compound; space group; functional; average volume per atom [Å³/atom]; measured
B4 O5 S1; C2; GGA-PBE; 32.6; -
Br6 In1 Rb1 Sn2; Pmc21; r2SCAN+rVV10; 34.6; -
Ga2 S3; C2/m; r²SCAN; 19.5; Ga2 S3 (Cc): volume 21.34 Å³/atom (294 K, diffraction)
Cl5 Cs2 H1 V2; Amm2; r2SCAN+U+rVV10; 25.7; -
rocksalt YS; Fm-3m; GGA-PBEsol; 20.3; volume 20.65 Å³/atom (diffraction)
Al1 C1 K1; P4/nmm; r²SCAN; 23.4; -
IOCl; P21; r2SCAN+rVV10; 23.7; -
ordered Al0.5Ga0.5P; P-4m2; PET-OMat-S (machine-learned potential); 20.9; -